First-principles data

compound & symmetry & system & experiment & theory & remark & result \\
\hline
Au₅Pd₆Y & Cmmm, #65 & - & - & r²SCAN & - & ε2^inter(3 eV) 15; ε2^inter(5 eV) 6.0 \\
PNF₂ & Cmc2₁, #36 & F-site vacancy (VF) & - & HSE06 & further charges may be stable & transition level ε(+/0) measured from the VBM 2.10 eV; transition level ε(+/0) measured down from the CBM 5.56 eV; transition level ε(0/−) measured from the VBM 3.98 eV; transition level ε(0/−) measured down from the CBM 3.68 eV \\
TiLaB₄ & P6/mmm, #191 & - & - & r²SCAN & - & B 2p electron count per atom (filled states) 2.5; occupied B 2p band center relative to the Fermi level -3.89 eV \\
BaAu10Al2 & Fmmm & - & - & r²SCAN & - & CIE L* 87; redness (a*) -1; CIELAB b* (+ yellow, − blue) 5; CIELAB chroma 5 \\
SbP₂O₇ & P2₁/c, #14 & - & - & r²SCAN & - & energy above the ground-state hull 73 meV atom⁻¹; E_coh 4.90 eV atom⁻¹; volumetric mass density 3.48 g/cm^3; formation energy per atom including spin-orbit coupling -1.978 eV atom⁻¹ \\
PtP & R-3m & -1.5% biaxial strain in the (0001) plane & - & r²SCAN & - & out-of-plane strain normal to (0001) 2.113 % \\
Ni₂LaSr & Amm2, #38 & - & - & r²SCAN & - & E_form -0.09 eV atom⁻¹ \\
La₂Te & Cmcm, #63 & - & - & r²SCAN+rVV10 & - & La 5d electron count per atom (filled states) 2.4; occupied La 5d band center relative to the Fermi level -1.47 eV; La 4f electron count per atom (filled states) 0.1; occupied La 4f band center relative to the Fermi level -1.51 eV; Te 5s electron count per atom (filled states) 1.5; occupied Te 5s band center relative to the Fermi level -11.93 eV \\
La4NiSn8 & Pmm2 & (100) surface, ending in half a plane of La2Sn4 over La2NiSn4 & - & r²SCAN & - & workfunction 3.52 eV \\
KCaAu10 & Pmmm & - & - & r²SCAN & - & total magnetic moment per atom 0.00 μ_B/atom \\
SrNb4O6 & P4/mmm & - & - & PBEsol+DMFT at 600 K, paramagnetic & - & correlation-induced mass enhancement calculated with DMFT 1.12; DMFT Sommerfeld coefficient Cel/T per formula unit 8.4 mJ/(mol K²); instantaneous on-site magnetic moment m_inst (DMFT) 1.575 μB; long-lived local magnetic moment (DMFT) 0.10 μB; energy gap from paramagnetic DMFT 0.0 eV \\
C₁₄H₁₉BrO₄ & P2₁, #4 & - & - & r²SCAN with spin–orbit coupling & - & energy separation of the spin-split valence bands 0.00 meV; magnitude of the conduction-band spin splitting 0.00 meV \\
WBi₇Si₈O₂₈ & P1, #1 & - & - & r²SCAN & the magnetic order is undecided & total magnetic moment per atom 0.07 μ_B/atom \\
B1 yttrium nitride & - & (111) biaxial strain, ε = -1% & unstrained YN (Fm-3m): a = 4.894 Å (diffraction); unstrained YN (cubic, Fm-3m): density 5.87 g/cm³ & HSE06 & - & a 4.857 Å; volumetric mass density 5.968 g/cm^3; avg. NN distance rNN 2.428 Å; d_min(Y–first shell) 2.428 Å; first-shell Y bond distance (max.) 2.428 Å; out-of-plane strain normal to (111) 0.462 % \\
Pd₂CaSb₂ & P4/nmm, #129 & - & - & r²SCAN & - & reflectivity (450 nm) 29 %; reflectivity (550 nm) 48 %; reflectivity (633 nm) 63 %; reflectivity (650 nm) 64 % \\
CaRh3O4 & Pm-3n & - & - & r²SCAN & - & average volume of calcium atoms by Bader partitioning 10.6 Å³; average volume of rhodium atoms by Bader partitioning 14.2 Å³; average volume of oxygen atoms by Bader partitioning 9.7 Å³ \\
Cs₂SiClBr₅ & I4mm, #107 & - & - & PBEsol & doubtful & hole effective mass (harmonic mean over directions) 1.183 m_e \\
Cd₂TeS & P-4m2, #115 & - & - & r²SCAN and r²SCAN+rVV10 & - & electronic dielectric constant 6.67; ionic permittivity 3.49; n 2.58; double refraction 0.014; reflectivity below the band gap 0.195; αe 18.4 Å³ per formula unit \\
IrRu & Pmma, #51 & - & - & r²SCAN & - & stiffness coefficient c44 214 GPa; stiffness coefficient c55 120 GPa; stiffness coefficient c66 121 GPa \\
NbO & Pm-3m & - & - & r²SCAN & - & Nb-4d N(EF) per eV per Nb atom 0.61; O-2p N(EF) per eV per O atom 0.033 \\
RbMgCl₃·6H₂O & C2/c, #15 & - & - & r²SCAN & - & electron density-of-states effective mass 0.47 m_e; Nc at 300 K 8.2e+18 per cm³; energy of the next conduction band above the lowest one 0.90 eV; effective hole mass 11 m_e; valence-band density-of-states effective mass 13 m_e; effective valence band density of states (300 K) 1.2e+21 per cm³ \\
Pr3Si2O7Cl3 & P21 & at 600 K & - & r²SCAN & - & κph 0.95 W m⁻¹ K⁻¹; monoisotopic lattice thermal conductivity 0.96 W m⁻¹ K⁻¹; polycrystalline lattice thermal conductivity (100 nm grain size) 0.88 W m⁻¹ K⁻¹; thermal diffusivity of the lattice 0.41 mm²/s; isochoric heat capacity per unit volume 2.35 MJ/(m³ K); Cv-weighted anharmonic phonon linewidth as % of frequency 5.9 \\
TaCoIr & P63/mmc & - & - & r²SCAN & - & ε2^inter(0.5 eV) 31; ε2^inter(0.75 eV) 24; ε2^inter(1 eV) 25; ε2^inter(1.25 eV) 31; ε2^inter(1.5 eV) 24; ε2^inter(2 eV) 32 \\
Cu2ZnSnS4 & I-42m & -1.5% uniaxial strain along [100] & unstrained Cu2ZnSnS4 (I-42m): thermal conductivity 3 W/(m K) (300 K, measured total conductivity of a poor electrical conductor) & r²SCAN & - & lowest ω_opt(Γ) (< 0 if imaginary) 74.34 cm^-1; directionally averaged lattice thermal conductivity κL at 300 K 9.839 W m⁻¹ K⁻¹; κph(300 K) perpendicular to the c axis 10.18 W m⁻¹ K⁻¹; lattice thermal conductivity parallel to c (300 K) 9.165 W m⁻¹ K⁻¹; isotopically pure lattice thermal conductivity κ_pure at 300 K, averaged over x, y and z 9.966 W m⁻¹ K⁻¹ \\
rucklidgeite (Bi₂PbTe₄) & - & - & band gap 0.23 eV (an indirect gap, at 17 K, by angle-resolved photoemission, on a single crystal) & LDA & - & calculated bandgap energy 0.31 eV \\
CsK2Yb(PO4)2 & P-3m1 & - & - & r²SCAN & - & total magnetic moment per atom 0.07 μ_B/atom \\
AsCl2Br & P1 & at 2 GPa & - & HSE06+D3 & - & lowest ω_opt(Γ) (< 0 if imaginary) 58.55 cm^-1 \\
orthorhombic BeSiN2 & Pna21 & -1.5% biaxial strain in the (010) plane & - & HSE06+BSE & - & refractive index at λ = 589 nm from the Bethe–Salpeter equation 2.141 \\
Ga₄ZnSr₂Ge₃ & P-4m2, #115 & - & - & r²SCAN & - & wavelength of the dip in reflectivity 410 nm; reflectance R(λ_dip) 56 % \\
amorphous Ga64In36 oxide & - & - & - & r²SCAN with HSE06's shift & a learned potential made the glass & refractive index n at λ = 633 nm 1.970 \\
ordered Ba₁.₅Sr₁.₅SbN & P6₃/mmc, #194 & Sb-site C (CSb), Wyckoff position 2a (0, 0, 0) & - & r²SCAN+rVV10 with HSE06 band edges & - & unpaired electron count at charge +1 2; unpaired electron count at charge 0 1; unpaired electron count at charge -1 0.00 \\
ordered ZrSe₀.₅S₁.₅ & C2/m, #12 & Zr-site Ni (NiZr), lattice site 4i, frac. coords [0.25, 0, 0.12] & - & r²SCAN+rVV10 with HSE06 band edges & further charges may be stable & E_ZPL (electron capture, initial charge 0) 0.70 eV; reorganisation energy λ for electron capture by a centre of charge 0 0.50 eV; average phonon energy ⟨ħω⟩ for electron trapping at a defect of charge 0 27 meV; lower bound on the Huang–Rhys factor S for electron capture in charge state 0 18.3; classical activation energy for non-radiative electron capture by a centre of charge 0 0.02 eV \\